Calculations on Kr (space group #194) (at 8 GPa) with SevenNet-l3i5+D3(BJ) (machine-learned potential) yield a cell volume per atom of 33.1 Å^3/atom. Calculations on zirconium tin oxide (ZrSn$_{2}$O$_{6}$) (space group #65) with PBEsol yield a cell volume per atom of 12.4 Å^3/atom. Calculations on Mg$_{5}$RhZn intermetallic (space group #123) with PET-OMAD-S (machine-learned potential) yield a cell volume per atom of 19.4 Å^3/atom. Calculations on neodymium mercury oxide (Nd$_{2}$HgO$_{4}$) (space group #12) with r2SCAN yield a cell volume per atom of 16.7 Å^3/atom. With SevenNet-0 (machine-learned potential), we obtain for Sr$_{4}$ZnIn intermetallic (space group #123) (uniaxially strained by +2.4% along [001]) a cell volume per atom of 40.5 Å^3/atom. Calculations on L12 PtCo$_{3}$ with PET-OMat-S (machine-learned potential) yield a cell volume per atom of 12.2 Å^3/atom. With r2SCAN, we obtain for CaPdCd2 (space group Pnma) a cell volume per atom of 22.3 Å^3/atom. Calculations on cesium indium telluride (CsInTe$_{2}$) (space group #122) with r2SCAN yield a cell volume per atom of 44.3 Å^3/atom. Measurements on CsInTe2 (C2/c) find a volume of 42.56 Å³/atom (293 K, diffraction). With r2SCAN+U, we obtain for a random alloy of Ta2V0.917Mg0.083O6 (space group P42/mnm) a cell volume per atom of 11.6 Å^3/atom. With vdW-DF, we obtain for VC (space group P63/mmc) (started as NiAs type) a cell volume per atom of 9.8 Å^3/atom. Experimentally, VC (Fm-3m) has a volume of 9.14 Å³/atom (diffraction). With MACE-MPA-0 (machine-learned potential), we obtain for Ni3In (space group Pm-3m) (-1% uniaxial strain along [110]) a cell volume per atom of 13.0 Å^3/atom. Calculations on La2PdGa3Ge4 (space group P-4m2) with r2SCAN yield a cell volume per atom of 20.6 Å^3/atom. Calculations on In$_{3}$PBi$_{2}$ (space group #123) with PBEsol yield a cell volume per atom of 25.2 Å^3/atom. With MACE-MPA-0 (machine-learned potential), we obtain for Mg$_{2}$Sn$_{5}$S$_{5}$Se$_{2}$ (space group #160) (-0.8% (10$\bar{1}$0) biaxial strain) a cell volume per atom of 23.7 Å^3/atom. Calculations on Mn$_{2}$Co$_{4}$SiP (space group #123) with r2SCAN yield a cell volume per atom of 10.9 Å^3/atom. Calculations on gold arsenide (AuAs$_{2}$) (space group #15) with r2SCAN yield a cell volume per atom of 21.9 Å^3/atom. Calculations on VAl (space group Cmmm) with r2SCAN yield a cell volume per atom of 14.0 Å^3/atom. With PET-OMat-S (machine-learned potential), we obtain for NbCu4 (space group I4/m) a cell volume per atom of 13.2 Å^3/atom. Calculations on YbAsO$_{4}$ (space group #141) (uniaxially strained by -1.5% along [001]) with HSE06 yield a cell volume per atom of 12.5 Å^3/atom. Experimentally, unstrained YbAsO4 (I41/amd) has a volume of 12.64 Å³/atom (293 K, diffraction). Calculations on LaAu intermetallic (space group #166) with r2SCAN yield a cell volume per atom of 29.9 Å^3/atom. With EAM (force field), we obtain for Ni$_{4}$Pd$_{3}$Al intermetallic (space group #69) a cell volume per atom of 13.3 Å^3/atom. Calculations on Ba3Ge2S7 (space group P21/c) with r2SCAN+rVV10 yield a cell volume per atom of 27.0 Å^3/atom. With r2SCAN, we obtain for YRh$_{2}$GeSi (space group #107) a cell volume per atom of 16.8 Å^3/atom. Calculations on CeSc3(BO3)4 (space group R32) with r2SCAN yield a cell volume per atom of 11.1 Å^3/atom. In experiments on it, the volume is 11.03 Å³/atom (diffraction). With r2SCAN+rVV10, we obtain for cadmium mercury zinc selenide (CdHg$_{2}$Zn$_{2}$Se$_{5}$) (space group #160) a cell volume per atom of 26.1 Å^3/atom. With r2SCAN, we obtain for V$_{2}$Mo$_{3}$Al intermetallic (space group #12) a cell volume per atom of 14.7 Å^3/atom. With PBEsol, we obtain for titanium selenide (Ti$_{5}$Se$_{4}$) (space group #87) (at 5 GPa) a cell volume per atom of 16.7 Å^3/atom. Calculations on Ag$_{2}$HgSiSe$_{3}$Te (space group #8) (+1.5% (001) biaxial strain) with HSE06 yield a cell volume per atom of 27.6 Å^3/atom. With r2SCAN, we obtain for NaHg$_{6}$In intermetallic (space group #65) a cell volume per atom of 25.2 Å^3/atom. With SCAN+rVV10, we obtain for PbHg3Te4 (space group I-42m) a cell volume per atom of 36.9 Å^3/atom. Calculations on alpha-K$_{2}$TaF$_{7}$ with r2SCAN yield a cell volume per atom of 15.6 Å^3/atom. Experiment gives it a volume of 15.84 Å³/atom (diffraction). With r2SCAN+rVV10, we obtain for silver copper titanium telluride (AgCuTiTe$_{3}$) (space group #12) a cell volume per atom of 24.6 Å^3/atom.